When tetragonal silver copper iodide (AgCu₂I₄) (#82) is calculated with HSE06, the average volume per atom is 33.2 Å^3/atom.
We ran r2SCAN on hexagonal intermetallic Sc₃Ru₂PdIn₃ (#189) and found that its average volume per atom is 18.9 Å^3/atom.
When tetragonal lanthanum ruthenium silicide (LaRuSi₃) (#107) is calculated with HSE12s, the average volume per atom is 17.8 Å^3/atom.
We ran r2SCAN on tetragonal nickel gallium arsenide (NiGaAs) (#129) and found that its average volume per atom is 15.1 Å^3/atom.
We ran rVV10 on tetragonal BiLu₃O₄Br₄ (#107) and found that its average volume per atom is 20.5 Å^3/atom.
We ran PBEsol on monoclinic GaHg₂AgSe₃S (#8) and found that its average volume per atom is 25.7 Å^3/atom.
We ran PET-OMat-S (machine-learned potential) on tetragonal niobium titanium germanide (NbTiGe) (#139) and found that its average volume per atom is 16.6 Å^3/atom.
We ran r2SCAN on hexagonal barium nickel sulfide (BaNiS₃) (#194) and found that its average volume per atom is 21.7 Å^3/atom.
We ran r2SCAN on tetragonal intermetallic Sr₂Au₃ZnGa₄ (#115) and found that its average volume per atom is 21.1 Å^3/atom.
We ran r2SCAN on IrIn3 (Pnma) and found that its average volume per atom is 20.9 Å^3/atom.
We ran r2SCAN on cubic rubidium magnesium uranium oxide (Rb₄MgU₃O₁₂) (#229) and found that its average volume per atom is 15.7 Å^3/atom.
We ran r2SCAN+rVV10 on monoclinic Dy₂₁Cs₆S₃₄Cl (#12) and found that its average volume per atom is 27.3 Å^3/atom. Experimentally, it has a volume of 27.45 Å³/atom (293 K, diffraction).